CdCN2 in I-42d
functional: hybrid DFT (HSE06)
calculated minimum direct band gap: 4.106 eV
harmonic mean of the directional hole effective masses: 1.621 m_0

ilmenite-type magnesium metagermanate in R-3, +1% uniaxial strain along [0001], other dimensions held
functional: hybrid DFT (HSE06)
calculated minimum direct band gap: 6.079 eV
harmonic mean of the directional hole effective masses: 1.554 m_0
elastic strain energy: 0.786 meV per atom
uniaxial stress σ (positive in tension): 3.106 GPa
expt.: unstrained MgGeO3 (Pbca): optical gap 5.68 eV (polycrystal, 295 K, diffuse reflectance)

tantalum pentoxide in Cmmm, +0.8% biaxial strain in the (010) plane
functional: DD-RSH-CAM
calculated minimum direct band gap: 5.003 eV
expt.: unstrained Ta2O5 (Amm2): band gap 4.0 eV (powder, diffuse reflectance)

KGaSe2 in C2/c, +2.4% biaxial strain in the (001) plane
functional: r2SCANh
calculated minimum direct band gap: 3.535 eV